DFT results

Within DFT (LDA), TiVCrN3 (P3m1) is found to have a cell volume per atom of 8.5 Å³/atom.

Within DFT (r2SCAN), Ra2CaPaO6 (C2/m) is found to have a cell volume per atom of 17.4 Å³/atom.

K2Mo2O7 (P-1) was studied in r2SCAN+D3, where its cell volume per atom equals 15.6 Å³/atom. Experiment gives it a volume of 15.79 Å³/atom (diffraction).

Within r2SCAN+D3(BJ)-ATM, LaYLuF3Br6 (Cm) is found to have a cell volume per atom of 29.5 Å³/atom.

Within r2SCAN+U, BaCu2(PO4)2 (P-1) is found to have a cell volume per atom of 14.0 Å³/atom.

Within DFT-PBEsol, Zr2SiGe (Fm-3m) (at 12 gigapascals) is found to have a cell volume per atom of 16.7 Å³/atom.

Within DFT (r2SCAN), phosphorus oxynitride (PON) (I41/a) is found to have a cell volume per atom of 16.2 Å³/atom.

RbTl2LaCl6 (R3) was studied in r2SCAN+rVV10, where its cell volume per atom equals 34.5 Å³/atom.

rock-salt calcium telluride ((110) biaxial strain, ε = +3%) was studied in DFT-PBEsol, where its cell volume per atom equals 32.4 Å³/atom. As measured, unstrained CaTe (Fm-3m) has a volume of 31.93 Å³/atom (diffraction).

Cs2AuCuTe2 (C2/m) was studied in hybrid DFT (HSE06), where its cell volume per atom equals 45.1 Å³/atom.

Within BEEF-vdW, PdCuBiSeS (Cmc21) is found to have a cell volume per atom of 22.1 Å³/atom.

Within DFT (r2SCAN), cubic Laves phase ScIr2 is found to have a cell volume per atom of 16.6 Å³/atom. Experimentally, it has a volume of 16.53 Å³/atom (diffraction).

Ta2PtC (P63/mmc) was studied in DFT (r2SCAN), where its cell volume per atom equals 14.2 Å³/atom.

InGa5P2As4 (Pm) (-1.2% biaxial strain in the (001) plane) was studied in DFT-PBEsol, where its cell volume per atom equals 22.2 Å³/atom.

PaZrBr5 (P21/m) was studied in r2SCAN+rVV10, where its cell volume per atom equals 28.4 Å³/atom.

Sc2InTe (R3m) was studied in DFT-PBEsol, where its cell volume per atom equals 24.5 Å³/atom.

Zn4SSeTe2 (C2/m) was studied in PET-OMat-S (machine-learned potential), where its cell volume per atom equals 21.1 Å³/atom.

Zr6N6TeS2 (P-31m) was studied in HISS, where its cell volume per atom equals 15.1 Å³/atom.

Within DFT-PBEsol, LiFeSi2O6 pyroxene (C2/c) (remark: not the ground state) is found to have a cell volume per atom of 10.5 Å³/atom. In the lab, it shows a volume of 10.39 Å³/atom (diffraction).

C5H5Cl3Hf (P21/m) (at 1.5 GPa) was studied in rVV10, where its cell volume per atom equals 13.3 Å³/atom.

Ti2PtSiGe (Pmc21) was studied in r2SCAN+SOC, where its cell volume per atom equals 15.2 Å³/atom.

Ag3FeF7 (Cm) was studied in r2SCAN+U, where its cell volume per atom equals 13.7 Å³/atom.

BaCoNbO5 (C2/c) was studied in r2SCAN+U, where its cell volume per atom equals 14.4 Å³/atom.

Within hybrid DFT (HSE06), silver orthovanadate (Ag3VO4) (P21/m) is found to have a cell volume per atom of 15.7 Å³/atom. As measured, Ag3VO4 (C2/c) has a volume of 14.58 Å³/atom (100 K, diffraction).